| crystal | space group | case | theory | remark | result | measured |
|---|---|---|---|---|---|---|
| Cs2Pb2AsP | R3m | 1 + 1 superlattice | r2SCAN meta-GGA | - | energy of formation -0.43 eV/atom | - |
| CaCs₂Cl₂I₂ | I4/mmm, No. 139 | - | PBEsol+D3(BJ) | - | bulk modulus 21 GPa | - |
| o-SiP₂ | Pnma, No. 62 | 300 K | r²SCAN+rVV10 | - | median speed (heat carriers along the worst direction) 1.6 km/s; median lifetime (heat carriers along the worst direction) 66 ps | - |
| antifluorite Be₂B | Fm3̄m, No. 225 | - | AM05 | - | volume 7.9 Å³/atom | volume = 8.49 Å³/atom (diffraction) |
| InRu₃Zr₂ | P4/mmm, No. 123 | - | r2SCAN meta-GGA | - | states at the Fermi level 0.39 per eV per atom | - |
| Bi₂OS₂ | C2/m, No. 12 | - | r²SCAN shifted to the HSE06 gap + spin-orbit coupling | - | calculated onset above band gap 0.13 eV; onset of direct absorption at 10 per μm 2.41 eV; direct absorption at 589 nm 5.3 per μm; efficiency of an ideal solar cell 0.5 μm thick by direct absorption 26.7 % | - |
| Ni5Cu2Ga2 | C2/m | - | r2SCAN meta-GGA | metallic, and in good metals electrons carry most of the heat | bulk over shear modulus 2.87; longitudinal sound speed 5.41 km/s; transverse sound speed 2.64 km/s; mean sound speed 2.96 km/s; Debye temperature 393 K; minimum lattice thermal conductivity 1.2 W/(m K) | - |
| Sr2InGa2 | P4/mbm | - | r2SCAN meta-GGA | - | mean Bader charge (Sr) 1.29 e; mean Bader charge (In) -0.75 e; mean Bader charge (Ga) -0.91 e | - |
| YAu7Al5 | Imm2 | - | r2SCAN meta-GGA | - | elastic constant (C11) 155 GPa; elastic constant (C12) 77.5 GPa; elastic constant (C13) 76.9 GPa; elastic constant (C22) 189 GPa; elastic constant (C23) 72.5 GPa; elastic constant (C33) 212 GPa | - |
| scheelite WSrO₄ | I4₁/a, No. 88 | under biaxial strain of -1.2% in the (110) plane | HSE06 hybrid DFT | - | calculated band gap 6.04 eV | - |
| hexagonal LaZn₅(101̄0) deposited on rhombohedral CdCl₂(0001) | - | - | r²SCAN+rVV10 | - | shortest distance across 2.55 Å; interface dipole -1.57 eV | - |
| Lu2PtSi | Amm2 | - | r2SCAN meta-GGA | - | electrons per atom (filled shells, Lu 5d) 2.1; band centre from the Fermi level (filled shells, Lu 5d) -2.55 eV; electrons per atom (filled shells, Lu 4f) 14; band centre from the Fermi level (filled shells, Lu 4f) -4.69 eV; electrons per atom (filled shells, Pt 5d) 8.9; band centre from the Fermi level (filled shells, Pt 5d) -3.70 eV | - |
| ScNi9Sb2 | P4/mmm | - | r2SCAN meta-GGA | metallic, and in good metals electrons carry most of the heat | bulk over shear modulus 2.16; longitudinal sound speed 5.67 km/s; transverse sound speed 3.03 km/s; mean sound speed 3.39 km/s; Debye temperature 435 K; minimum lattice thermal conductivity 1.2 W/(m K) | - |
| Ti₂MgO₅ | C2/c, No. 15 | valence-band holes | r²SCAN + spin-orbit coupling | - | highest power factor over relaxation time (300 K) 17 ×10¹⁰ W/(m K² s); highest power factor over relaxation time (600 K) 29 ×10¹⁰ W/(m K² s); highest power factor over relaxation time (900 K) 29 ×10¹⁰ W/(m K² s) | - |
| a-Zn₀.₈Si₀.₂O₁.₂/GaN interface | - | - | r²SCAN with hybrid band edges | a learned potential made the glass | hole barrier 0.822 eV | - |
| CrScO₄ | I4₁/amd, No. 141 | input structure in space group I41/amd | DFT (PBEsol) | doubtful: differences from other cells or methods may come from unequal k-meshes, smearings or other settings | largest spin moment on one atom 0.719 μB | - |
| HgZnCd₄Se₅Te | Cm, No. 8 | +3% uniaxial strain parallel to [001] | HSE06 hybrid DFT | - | lattice constant a 15.95 Å; lattice constant b 4.302 Å; lattice constant c 10.67 Å; density 5.850 g/cm³; mean distance to the nearest neighbour 2.627 Å; shortest distance from Hg to its first shell of neighbours 2.670 Å | - |
| SnInPd₄ | C2/m, No. 12 | - | r2SCAN meta-GGA | - | states at the Fermi level 0.37 per eV per atom | - |
| CuSb | P6₃/mmc, No. 194 | - | r2SCAN meta-GGA | - | electrons per atom (filled shells, Cu 3d) 9.7; band centre from the Fermi level (filled shells, Cu 3d) -3.66 eV; electrons per atom (filled shells, Sb 5s) 1.8; band centre from the Fermi level (filled shells, Sb 5s) -9.48 eV; electrons per atom (filled shells, Sb 5p) 3.5; band centre from the Fermi level (filled shells, Sb 5p) -3.64 eV | - |
| Ba2GeTe2S2 | P21/m | - | r²SCAN+rVV10 shifted to the HSE06 gap | - | calculated onset above band gap 0.71 eV; onset of direct absorption at 10 per μm 2.68 eV; direct absorption at 589 nm 0.35 per μm; efficiency of an ideal solar cell 0.5 μm thick by direct absorption 13.7 % | - |
| HgMn5Cl12 | C2/m | - | r²SCAN+U+rVV10 | - | calculated band gap with spin-orbit coupling 2.87 eV | - |
| Al₂AuBaGe | I4mm, No. 107 | - | r2SCAN meta-GGA | - | wavelength (dip in reflectance) 740 nm; reflectance (dip in reflectance) 43 % | - |
| KScH2As2O8 | C2/c | - | r²SCAN+rVV10 | - | energy of formation -1.95 eV/atom | - |
| La2Ni3IrGe4 | P4mm | neutral Ir-on-Ni antisite (5-fold site), 30-atom cell, from the pure elements | PET-OMat-S (machine-learned potential) | - | defect formation energy -0.14 eV | - |